r2SCAN+rVV10 gives NaLiZrF6 (P312, no. 149) a volume of 12.9 Å³ per atom.
N12 predicts that In3GaAlAsSb4 (Pm, no. 6) has a volume of 31.0 Å³ per atom.
DFT-r2SCAN gives SrAgAs (P-62m, no. 189) a volume of 23.8 Å³ per atom. In the lab, SrAgAs (P63/mmc) shows a volume of 24.55 Å³/atom (diffraction).
DFT-r2SCAN predicts that Pd8Zr12N9 (R-3, no. 148) has a volume of 14.0 Å³ per atom.
r2SCAN+D3(BJ) predicts that C16H24B2P2 (P-1, no. 2) (at p = 1 GPa) has a volume of 8.7 Å³ per atom. In experiments on C16H24B2P2 (P-1) at ambient pressure, the volume is 9.55 Å³/atom (99 K, diffraction).
DFT-r2SCAN predicts that Au3AgSn3 (Cm, no. 8) (biaxial ε∥ = -1%, (100) plane) has a volume of 22.0 Å³ per atom.
r2SCAN+rVV10 gives IrSe2Br12 (C2/m, no. 12) a volume of 30.2 Å³ per atom.
SevenNet-l3i5 (machine-learned potential) predicts that SrY2Cl8 (P4/mmm) has a volume of 27.7 Å³ per atom.
r2SCAN+rVV10 predicts that Pd5As3 (I-43m) has a volume of 17.1 Å³ per atom.
PET-OMat-S (machine-learned potential) predicts that Hf2Ti2In (Pmmn, no. 59) (superlattice, 2/2 stacking) has a volume of 20.2 Å³ per atom.
r2SCAN+U predicts that Bi3MnO7 (Pm, no. 6) has a volume of 13.9 Å³ per atom.
DFT-r2SCAN predicts that Ca2NiAs2 (C2/m, no. 12) (without spin polarization) has a volume of 20.9 Å³ per atom.